Simulation summary

Calculations on Cu2Cr3TiS8 (space group R-3m, #166) with DFT-r2SCAN yield a cell volume per atom of 17.3 Å³/atom. Calculations on CuO (space group Cmce, #64) with MACE-MPA-0 (machine-learned potential) (remark: doubtful: it relaxed to a cell whose proportions differ from the given one's by over 8%) yield a cell volume per atom of 11.2 Å³/atom. In experiments on CuO (C2/c), the volume is 9.85 Å³/atom (diffraction). With MACE-MPA-0 (machine-learned potential), we obtain for Mg3Mn3Se2Te4 (space group P3m1) a cell volume per atom of 31.2 Å³/atom. Calculations on MoWB (space group Cmcm, #63) with r2SCAN+SOC yield a cell volume per atom of 12.2 Å³/atom. Calculations on Ca4TeSIBr (space group P2/m) with DFT-HSE06 yield a cell volume per atom of 29.2 Å³/atom. With PBEsol+D3(BJ), we obtain for Sr2Ca2AsBiO (space group I4mm) a cell volume per atom of 25.0 Å³/atom. Calculations on NiPt5 (space group P4/mmm, #123) with DFT-r2SCAN yield a cell volume per atom of 14.6 Å³/atom. With DFT-r2SCAN, we obtain for Zn2Hf4N3 (space group P-3m1, #164) a cell volume per atom of 13.7 Å³/atom. Calculations on Y5Zr4 (space group I4/mmm, #139) with DFT-r2SCAN yield a cell volume per atom of 28.3 Å³/atom. With DFT-r2SCAN, we obtain for ScZr2Ir4Zn (space group R-3m, #166) a cell volume per atom of 16.5 Å³/atom. Calculations on CuHgZnAlTe4 (space group I-4) with r2SCAN+rVV10 yield a cell volume per atom of 29.0 Å³/atom. With DFT-r2SCAN, we obtain for CuAl5 (space group P4/mmm, #123) a cell volume per atom of 15.0 Å³/atom.